We ran r²SCAN on K3SmSi2O7 (space group P63/mcm) and found that its shear modulus is 43.3 GPa, its Young's modulus (Y) is 112 GPa, its Poisson's ratio is 0.29, its density is 3.46 g/cm³, its bulk modulus (K) is 89.9 GPa and its universal anisotropy index A^U is 0.07.

When holes in Bi5CuS8 (space group C2) is calculated with r²SCAN with spin–orbit coupling (remark: The undoped crystal's own electrons and holes change the coefficient by 10 μV/K or more up to 10²⁰ per cm³ at 300 K, up to 10²⁰ at 600 K and up to 10²¹ at 900 K, and the second set's often at heavier doping and lower temperature too. Those values, of which some even have their sign reversed, hang on the overlap, and on giving electrons and holes the same relaxation time. r2SCAN can close a real gap. HSE06 gives these bands a gap of 0.32 eV), the thermopower at room temperature for a doping level of 1e+18 cm⁻³ is -20 μV K⁻¹, the thermopower at room temperature for a doping level of 1e+19 cm⁻³ is 11 μV K⁻¹, the thermopower at room temperature for a doping level of 1e+20 cm⁻³ is 121 μV K⁻¹ and the thermopower at room temperature for a doping level of 1e+21 cm⁻³ is 39 μV K⁻¹.

We ran r²SCAN on Ca2AgAu3Ga4 (space group P-4m2) and found that its Ca 3d projected DOS at the Fermi level (states/eV per Ca atom) is 0.41, its Ag 4d projected DOS at the Fermi level (states/eV per Ag atom) is 0.072, its Au 5d projected DOS at the Fermi level (states/eV per Au atom) is 0.10, its Ga 4s projected DOS at the Fermi level (states/eV per Ga atom) is 0.046 and its Ga 4p projected DOS at the Fermi level (states/eV per Ga atom) is 0.53.

When chalcopyrite TlCuSe2 is calculated with r²SCAN+rVV10, the shear modulus is 19 GPa and the Young's modulus (Y) is 52 GPa.

When ZrTiSnS6 (space group P3m1) is calculated with rVV10 (remark: doubtful: two programs disagree under rVV10), the minimum optical phonon frequency ω_min at the Γ point (imaginary modes negative) is -51.14 cm^-1.

We ran r²SCAN+rVV10 on Cr4Sb2P3 (space group Pm) and found that its formation enthalpy is -0.4 eV/atom.

When Bi2HgO4 (space group C2/m) is calculated with r²SCAN+rVV10, the K_0 is 51 GPa.

We ran r²SCAN+rVV10 on Rb2SbBr5 (2 0 1) (space group Pnma) and found that its surface energy per unit area is 0.2 J m⁻².

When Ni3Sb4O6F6 (space group I-43m) is calculated with r²SCAN+U (remark: has imaginary modes), the largest phonon frequency in the Brillouin zone is 769 cm^-1 and the highest LO phonon frequency at Γ is 769 cm^-1.

When K2UCl5 (space group Pnma) is calculated with r²SCAN+U shifted to the HSE06 gap, the direct optical absorption onset E_onset at 1 μm⁻¹ is 3.24 eV, the theoretical energy difference ΔE (absorption onset minus band gap) is 0.02 eV, the direct optical absorption onset E_onset at 10 μm⁻¹ is 3.84 eV, the α_direct at λ = 589 nm is 0.00 per μm and the ideal solar cell efficiency for a 0.5 μm thick absorber with direct absorption only is 2.6 %.

We ran r²SCAN on Mn5Sn7 (space group I4mm) and found that its total spin magnetization with SOC is 10.96 μB per formula unit.

We ran r²SCAN+rVV10 on AgAl5Te8 (space group F-43m) and found that its energy above the ground-state hull is 68 meV/atom, its energy of cohesion is 3.42 eV/atom, its density is 5.37 g/cm³ and its ΔH_f (incl. SOC) is -0.414 eV/atom.

We ran r²SCAN on Nb3MoRu2 (space group P4/mmm) and found that its theoretical band gap is 0.0 eV.

When ScRhAl (space group Imma) is calculated with r²SCAN, the imaginary dielectric function ε_2 (interband only) at 3 eV is 13 and the imaginary dielectric function ε_2 (interband only) at 5 eV is 7.1.

Measurements on FeNbO4 (alloy, Pbcn) find a band gap of 2.08 eV (photoelectrochemical spectral response). We ran r²SCAN+U on FeNbO4 (space group Pna21) and found that its theoretical minimum direct energy gap is 2.73 eV.

When Li substituting for Be in Be2SnGeAs4 (space group I-4) (growth environment most conducive to this defect, lattice site 2c (0, 0.5, 0.25)) is calculated with r²SCAN with HSE06 band edges, the formation energy at the VBM for charge state 0 is 0.99 eV and the formation energy at the VBM for charge state -1 is 1.02 eV.